formula  symmetry  case  expt.  functional  remark  result
Ba2GeTe2Se2  #11  H interstitial, in the growth that favours it most  -  r2SCAN+rVV10 with HSE06 band edges  further charges may be stable  formation energy at the VBM for charge state +1 0.83 eV; formation energy at the VBM for charge state -1 2.47 eV
VZn2O4  #74  -  -  r2SCAN+U  -  bulk modulus K 182 GPa
Cu3VSeS3  R3m  -  -  DFT-r2SCAN  -  average Cu vibrational frequency ω_av 143 cm^-1; average V vibrational frequency ω_av 316 cm^-1; average Se vibrational frequency ω_av 165 cm^-1; average S vibrational frequency ω_av 285 cm^-1
MoHf3As6  #6  -  -  r2SCAN+rVV10  -  max. atomic moment 0.51 μB; saturation magnetisation μ_0M_s 0.00 T; abs((N_↑ − N_↓)/(N_↑ + N_↓)) at E_F 0.00 %; lowest energy among non-FM spin configurations, referenced to FM -13 meV per magnetic atom
La3Si6N11  #100  -  -  r2SCAN+rVV10  -  ΔH_f -1.59 eV atom⁻¹
Al3Ni2CoPt2  #160  -  -  MS0  -  density of electronic states g(E) within roughly 0.4 eV on either side of the Fermi level 0.826 states/eV per atom; spin polarization ratio near the Fermi energy -36.19 %; max. atomic spin moment m_s 1.852 μB
Pt2Pd3Mn3  #65  -  -  DFT-r2SCAN  -  logarithmic derivative of the magnetic moment with respect to volume 0.37; B 167 GPa
HgMgSeS  #160  Li interstitial  -  r2SCAN+rVV10  -  relaxation volume Ω_rel of an interstitial lithium atom 17.6 Å³; Δμ_tot of the cell upon incorporation of a single Li atom 0.00 μB
KErS2  R-3m  -  volume = 25.17 Å³/atom (296 K, diffraction)  HSEsol  not the ground state  volume per atom 24.8 Å^3/atom
TiNi12  I4/mmm  -  -  DFT-r2SCAN  -  nearest-neighbour Ni–Ni distance 2.30 Å; closest Ti–Ni contact distance 2.79 Å
pyrochlore Sc2Si2O7  -  -  -  r2SCAN with HSE06 band edges  -  p-type Fermi-level pinning energy relative to the valence band maximum 1.21 eV; depth of the n-type pinning level below E_C 1.16 eV
Au6PdCd  #139  -  -  DFT-r2SCAN  -  ΔH_f -0.14 eV atom⁻¹
NiIrSb6  C2/m  -  -  r2SCAN+rVV10  -  plasma energy 2.24 eV; v_F,rms 3.39 ×10⁵ m/s; ρλ 36.5 ×10⁻¹⁶ Ω m²; lowest plasma frequency ω_p 2.06 eV; ħω_p (max) 2.46 eV; ρλ product along the best axis 29.7 ×10⁻¹⁶ Ω m²
Pd2Y5Te2  #64  -  -  r2SCAN+rVV10  -  spectral width of the hyperbolic regime 0.00 eV; absorptive part ε_2 of the interband dielectric function averaged from 800 to 2500 nm 27
CaY2Se4  Imma  -  -  r2SCAN+rVV10 shifted to the HSE06 gap  -  calculated E_onset − E_g 1.09 eV; direct-transition absorption onset at α = 10 × 10⁴ cm⁻¹ 3.25 eV; direct contribution to the absorption coefficient at 589 nm 0.091 per μm; η_max of an ideal 0.5 μm thick solar cell (direct transitions only) 6.0 %
FeMn3  #63  -  -  DFT-r2SCAN  -  average Bader charge of Mn 0.11 e; average Bader charge of Fe -0.34 e